First-principles data

Au1 Co1 Mn4 N2 in P-6m2 by DFT (r2SCAN) -> total magnetic moment per atom 0.0 Bohr magnetons per atom
As1 Pr1 Te1 in Pnma by hybrid DFT (HSE06) (remark: 4f levels left out) -> calculated bandgap energy 0.4 eV
beta-AlF3 by r²SCAN with spin–orbit coupling -> spin splitting ΔEVB 0.00 meV, valence-band linear Rashba/Dresselhaus spin-splitting coefficient 0.00 eV Å, SOC-induced conduction-band spin splitting 0.00 meV, coefficient α of the linear-in-k spin splitting in the conduction band 0.00 eV Å
Hf4 S6 Se4 Zr1 in P3m1, under 2 GPa by r²SCAN+D3(BJ) -> electron effective mass 0.59 m0
KMnAs in P4/nmm by r²SCAN+rVV10 -> calculated minimum vertical gap between the valence and conduction bands 1.33 eV
Cu1 Lu1 O2 in P63/mmc, (10-10) slab by DFT (r2SCAN) -> surface energy σ 0.9 J/m^2
Ag1 Cd1 Cu1 Si1 Te4 in I-4 by DFT (r2SCAN) -> fixed-lattice dE_VBM/dT at room temperature -0.01 meV/K, zero-point shift ΔE_VBM without lattice expansion 8 meV, phonon-induced shift of the valence band top at room temperature in a fixed cell 3 meV
As1 Sn5 Te4 in I4 by r²SCAN+rVV10 -> number of 5s electrons per tin atom in filled states 1.8, occupied Sn 5s band centre relative to EF -6.25 eV, number of 5p electrons per tin atom in filled states 2.0, number of 4s electrons per arsenic atom in filled states 1.7, occupied As 4s band centre relative to EF -10.58 eV, number of 4p electrons per arsenic atom in filled states 3.6
Al2 Cu1 Ni1 in I-4m2 by HSEsol -> lowest zone-centre optic mode frequency (negative when imaginary) 170.8 1/cm
C11H8O3 in C2/c by r²SCAN+rVV10 -> volume per atom 10 A^3/atom; vs lab value: volume = 10.23 Å³/atom (291 K, diffraction)
Mo1 O12 Sc6 in R-3 by DFT (r2SCAN) -> elastic modulus c11 272 GPa, elastic modulus c12 139 GPa, elastic modulus c13 117 GPa, elastic modulus c33 323 GPa, elastic modulus c44 97.6 GPa, elastic modulus c14 -20.2 GPa
Ge1 O2 Sn1 in P4mm, (001) biaxial strain, ε = -1.5% by r²SCAN+rVV10 (remark: without LO-TO splitting) -> highest-frequency Γ mode without LO–TO splitting 527 1/cm
Al1 Mo3 Nb3 Zr1 in R3 by MACE-MPA-0 (machine-learned potential) -> elastic modulus C44 76.75 GPa, Poisson's ratio (Hill) 0.353, longitudinal sound velocity vl (polycrystalline) 5.401 km/s, transverse elastic wave velocity in the polycrystal 2.573 km/s, Debye temperature (elastic) 333.1 K
Mg2 O6 Ta1 W1 in R3 by r²SCAN+U -> antiferromagnetic transition temperature 17 K, mean-field ordering temperature 21 K, θCW -24 K, total magnon bandwidth W_mag 3.8 meV, maximum magnon velocity 2.7 km/s, magnon velocity (minimum) 1.6 km/s
Ge1 Sn1 Sr1 in Pnma by r²SCAN+rVV10 -> calculated bandgap energy 0.3 eV
Ga4 Rh2 Sc1 Y1 in Amm2 by DFT (r2SCAN) -> plasma frequency 4.69 eV, vF,rms 4.95 ×10⁵ m/s, bulk resistivity × electron mean free path 11.9 ×10⁻¹⁶ Ω m², lowest plasma frequency ωp 4.26 eV, max. plasma freq. 5.26 eV, resistivity scaling figure of merit ρλ for the best axis 9.89 ×10⁻¹⁶ Ω m²
Cr1 P1 Zr1 in Pnma by r²SCAN with spin–orbit coupling -> orbital magnetic moment of zirconium with spins along c -0.003 Bohr magnetons, zirconium orbital moment m_orb for S ∥ a -0.002 Bohr magnetons
Fe4 Ni1 O8 Zn1 in R3m, calculated at 300 K by r²SCAN+U -> κ_lat (a axis) 6.5 W m-1 K-1, lattice thermal conductivity along [010] 6.5 W m-1 K-1, LTC along the c-axis 4.1 W m-1 K-1
Y8Si3PTe4 in R-3m by r²SCAN+rVV10 -> zz component of the Si electric-field-gradient tensor in its principal axis system 0.29 ×10²¹ V/m², EFG asymmetry parameter η at the Si site 0.00, zz component of the P electric-field-gradient tensor in its principal axis system 0.45 ×10²¹ V/m², EFG asymmetry parameter η at the P site 0.00
Au2 Rh1 Sc1 in I-4m2 by DFT (r2SCAN) -> average Bader volume of Sc 9.9 Å³, average Bader volume of Rh 17.8 Å³, average Bader volume of Au 19.6 Å³
Ca2 Cu1 Ge3 Ir4 in P-4m2 by DFT (r2SCAN) -> average Bader volume of Ca 12.9 Å³, average Bader volume of Ir 23.1 Å³, average Bader volume of Cu 13.0 Å³, average Bader volume of Ge 15.0 Å³
Se4 Sn1 V1 in P-1 by PBEsol+DMFT -> largest persistent d-electron local moment in the paramagnet 1.012 Bohr magnetons, highest instantaneous on-site magnetic moment of the d electrons 2.015 Bohr magnetons, quasiparticle mass enhancement factor m*/mb 1.734
Ag4 P10 Pb1 in R3m by DFT (r2SCAN) -> calculated minimum vertical gap between the valence and conduction bands 1.01 eV, calculated Eg (with SOC) 0.35 eV
V2Zn2C in R-3m by PET-OMat-S (machine-learned potential) -> modulus of rigidity (Hill average) 44.33 GPa, polycrystalline Young's modulus (Hill) 117.7 GPa, elastic modulus C11 225.9 GPa, elastic modulus C12 82.81 GPa, elastic modulus C13 61.04 GPa, elastic modulus C33 173.1 GPa